DFT results

Experiment gives Fe2VSn (Fm-3m) a = 5.959 Å (diffraction). Within revPBE, L21 Fe₂VSn is found to have a lattice constant a of 6.061 Å.

Experimentally, NiAl (Pm-3m) has a = 2.886 Å (CsCl type (B2)). beta-NiAl was studied in AM05, where its lattice constant a equals 2.862 Å.

Within r2SCAN meta-GGA, NaZnSeH [R3̄m] is found to have a lattice constant a of 3.957 Å, a c-axis lattice parameter of 32.31 Å, a density of 3.829 g/cm3 and a mean nearest-neighbor separation of 2.105 Å.

As measured, LaOs2 (P63/mmc) has a = 5.419, c = 9.083 Å (MgZn2 type (C14)). LaOs2 [P63/mmc] was studied in optB86b-vdW, where its lattice constant a equals 5.347 Å and its c-axis lattice parameter equals 9.224 Å.

Experimentally, LuAu2 (I4/mmm) has a = 3.623, c = 8.875 Å (MoSi2 type). LuAu₂ [I4/mmm] was studied in HSE06 hybrid DFT, where its lattice constant a equals 3.660 Å and its c-axis lattice parameter equals 8.979 Å.

In the lab, Cs2HgCl4 (Pnma) shows a = 9.789, b = 7.541, c = 13.418 Å (diffraction, on the paper's own axes). Within HSEsol, Cs₂HgCl₄ [Pnma] is found to have a lattice constant a of 9.765 Å, a b-axis lattice constant of 7.493 Å and a c-axis lattice parameter of 13.706 Å.

FrPtH₂ [Cmcm] was studied in r2SCAN meta-GGA, where its lattice constant a equals 5.923 Å, its b-axis lattice constant equals 11.76 Å, its c-axis lattice parameter equals 5.378 Å, its density equals 7.449 g/cm3 and its mean nearest-neighbor separation equals 2.097 Å.

Mg3Zn2O5 [I4/mmm] was studied in r2SCAN meta-GGA, where its lattice constant a equals 2.991 Å, its c-axis lattice parameter equals 21.17 Å, its density equals 4.975 g/cm3, its mean nearest-neighbor separation equals 2.098 Å, its d_min(O–first shell) equals 2.081 Å and its largest O–ligand distance in the first coordination shell equals 2.155 Å.

In the lab, Y3Fe5O12 (Ia-3d) shows a = 12.376 Å. Within rVV10, Y3Fe5O12 [Ia-3d] is found to have a lattice constant a of 12.438 Å.

Within r2SCAN meta-GGA, Cu₃Ag₂Sn [Amm2] (+3.6% uniaxial strain along [100]) is found to have a lattice constant a of 4.112 Å, a b-axis lattice constant of 4.015 Å, a c-axis lattice parameter of 11.15 Å, a density of 9.473 g/cm3, a mean nearest-neighbor separation of 2.635 Å and a d_min(Cu–first shell) of 2.582 Å.

Within r2SCAN meta-GGA, NiCu₃Al₃ [R3m] is found to have a lattice constant a of 2.696 Å, a c-axis lattice parameter of 42.38 Å, a density of 6.166 g/cm3, a mean nearest-neighbor separation of 2.524 Å and a minimum atomic pair distance r_min of 2.467 Å.

When unstrained CuGaS2 (I-42d) is measured, a = 5.347 Å and the density is 4.45 g/cm³ (single crystal). Within HSE06 hybrid DFT, chalcopyrite CuGaS₂ (-3% uniaxial strain along [110]) is found to have a lattice constant a of 5.284 Å, a c-axis lattice parameter of 10.72 Å, a density of 4.383 g/cm3, a mean nearest-neighbor separation of 2.289 Å, a d_min(Ga–first shell) of 2.283 Å and a largest Ga–ligand distance in the first coordination shell of 2.292 Å.

Within DFT (PBEsol), TiVCr₂N₄ [Pmm2] (at 4.5 GPa) (remark: doubtful) is found to have a lattice constant a of 2.940 Å, a b-axis lattice constant of 4.085 Å, a c-axis lattice parameter of 5.682 Å, a density of 6.298 g/cm3, a mean nearest-neighbor separation of 2.022 Å and a d_min(Cr–first shell) of 2.001 Å.

MgHgZn₂Se₂S₂ [Cm] was studied in DFT (PBEsol), where its lattice constant a equals 15.00 Å, its b-axis lattice constant equals 4.008 Å, its c-axis lattice parameter equals 6.914 Å, its density equals 5.201 g/cm3, its mean nearest-neighbor separation equals 2.410 Å and its lattice angle β of the conventional cell equals 117.4 °.

Nb₃Co₂NiSi₃ [P3m1] (-1% uniaxial strain along [0001]) was studied in r2SCAN meta-GGA, where its lattice constant a equals 3.867 Å, its c-axis lattice parameter equals 10.44 Å, its density equals 6.627 g/cm3, its mean nearest-neighbor separation equals 2.402 Å, its d_min(Co–first shell) equals 2.365 Å and its largest Co–ligand distance in the first coordination shell equals 2.864 Å.

BaFeRhP₂ [I4̄m2] was studied in r2SCAN meta-GGA, where its lattice constant a equals 3.875 Å, its c-axis lattice parameter equals 12.59 Å, its density equals 6.289 g/cm3, its mean nearest-neighbor separation equals 2.489 Å, its d_min(Ba–first shell) equals 3.374 Å and its largest Ba–ligand distance in the first coordination shell equals 4.328 Å.

Within DFT (PBEsol), Pb₃Sn₂SeTe₄ [R3m] is found to have a lattice constant a of 4.463 Å, a c-axis lattice parameter of 54.68 Å, a density of 7.649 g/cm3 and a mean nearest-neighbor separation of 3.133 Å.

NiGe₂ [Fm3̄m] was studied in r2SCAN meta-GGA, where its lattice constant a equals 5.684 Å, its density equals 7.378 g/cm3, its mean nearest-neighbor separation equals 2.461 Å and its mean nearest-neighbour (NN) distance of germanium for a coordination number of 4 equals 2.461 Å.

WV₄ [I4/m] was studied in r2SCAN meta-GGA, where its lattice constant a equals 6.752 Å, its c-axis lattice parameter equals 3.033 Å, its density equals 9.309 g/cm3, its mean nearest-neighbor separation equals 2.602 Å and its mean nearest-neighbour (NN) distance of tungsten for a coordination number of 8 equals 2.626 Å.

In experiments on As2S3 (P21/c), a = 4.263, b = 9.606, c = 12.184 Å (monoclinic alpha (orpiment), 300 K, P21/c setting, synchrotron powder XRD, on the paper's own axes). orpiment (As2S3) [P21/c] was studied in HSEsol, where its lattice constant a equals 4.272 Å, its b-axis lattice constant equals 9.764 Å, its c-axis lattice parameter equals 12.066 Å and its interaxial angle β equals 110.28 °.

In experiments on PdTe (P63/mmc), a = 4.13, c = 5.66 Å (NiAs type, composition may deviate from nominal) and the density is 9.18 g/cm³ (kotulskite, nickeline type). kotulskite (PdTe) [P6₃/mmc] was studied in r2SCAN meta-GGA, where its lattice constant a equals 4.184 Å, its c-axis lattice parameter equals 5.740 Å, its density equals 8.930 g/cm3, its mean nearest-neighbor separation equals 2.810 Å, its d_min(Te–first shell) equals 2.810 Å and its largest Te–ligand distance in the first coordination shell equals 2.810 Å.

In experiments on ZrCu5 (F-43m), a = 6.87 Å. Within r2SCAN meta-GGA, ZrCu₅ [F4̄3m] is found to have a lattice constant a of 6.825 Å, a density of 8.546 g/cm3 and a mean nearest-neighbor separation of 2.541 Å.

Within r2SCAN meta-GGA, SrPdIn₃Ga [Cm] (-1% uniaxial strain along [010]) is found to have a lattice constant a of 16.96 Å, a b-axis lattice constant of 4.499 Å, a c-axis lattice parameter of 7.348 Å, a density of 7.207 g/cm3, a mean nearest-neighbor separation of 2.819 Å and a d_min(Pd–first shell) of 2.533 Å.

When YSi2 (P6/mmm) is measured, a = 3.85, c = 4.14 Å (AlB2 type). AlB2-type YSi₂ was studied in HSEsol, where its lattice constant a equals 4.021 Å and its c-axis lattice parameter equals 3.962 Å.